Cs3BaF5 in R3m
functional: DFT-r2SCAN
E_f: -3.25 eV atom⁻¹

Si4BiAs5 in Cm
functional: r²SCAN+rVV10
average volume per atom: 25.2 A^3/atom

RbLuMnSe3 in Cmcm
functional: r²SCAN+rVV10
E_f: -1.63 eV atom⁻¹

10^20.52 cm⁻³ Ti-doped MoSe2 from growth at 1100 °C and anion share 0.8
functional: VASP (PBEsol with hybrid band edges)
base-10 logarithm of the equilibrium solubility in cm⁻³: 19.26

EuSiF6 in R-3
functional: r²SCAN+U, with Eu²⁺ and U = 5 eV
r2SCAN+U energy of the lowest unoccupied 4f state: 15.1 eV
position of the highest occupied 4f level (r2SCAN+U): 4.1 eV

K2NiAs2 in Cmcm, double counting: fixed, kelvin: 600
functional: PBEsol+DMFT at 600 K with a fixed double counting, paramagnetic
Eg (DMFT, paramagnetic): 0.6 eV
largest long-lived local moment of the paramagnet along a single axis from dynamical mean-field theory: 0.0 μB
largest DMFT instantaneous local moment m_inst along the spin quantisation axis: 0.92 μB

LaPt2Al3 in P6/mmm
functional: r²SCAN+rVV10
magnetic moment: 0.00 μ_B/atom

KIO2F2 in P2_1
functional: r²SCAN+rVV10
magnetic moment: 0.00 μ_B/atom

L12 ScAl3 in Pm-3m
functional: PBEsol+SOC
calculated band gap: 0.00 eV

Cs2SiH2Br4 in I4/mmm, gap: G0W0, wavelength: 589, thickness: 500
functional: r²SCAN+rVV10 with independent particles and G0W0's gap
difference in optical absorption threshold between polarizations: 0.12 eV
absorption coefficient at 589 nm: 0.00 per μm
independent-particle electronic dielectric constant: 2.65
Abbe number (νd): 54.0

Mg2Si in Fm-3m
functional: DFT-r2SCAN
remark: without LO-TO splitting
ω_max(Γ): 286 cm^-1
observed: highest zone-centre phonon 266.9 cm⁻¹ (300 K, infrared-active TO mode)

Sr3GeSe3S in R3m
functional: DFT-HSE06
calculated Eg^dir: 1.68 eV

CdCl2-type CoCl2 in R-3m
functional: r²SCAN+U+rVV10
E_f: -1.06 eV atom⁻¹
observed: formation enthalpy -312.5 kJ/mol (hexagonal, 298 K)

Li2SiS3 in Cmc2_1
functional: mBJ
calculated TB-mBJ direct–fundamental bandgap difference ΔEg: 0.10 eV

four-coordinate vacancy next to Al in the HfO2 layer of a HfO2 (3 nm)/SiO2 (1.6 nm) stack with an interface dipole of +0.4 V
functional: HSE06 trap levels in a Markov noise model with charge-sheet steps
log10 of the random telegraph noise in µV: 2.54

CsNbMoO6 in Ima2
functional: an independent-particle absorption spectrum (r²SCAN, shifted to HSE06's gap)
birefringence (λ = 589 nm): 0.177
index of refraction at 589 nm: 2.23
calculated blueshift of the optical absorption onset from the electronic band gap: 0.15 eV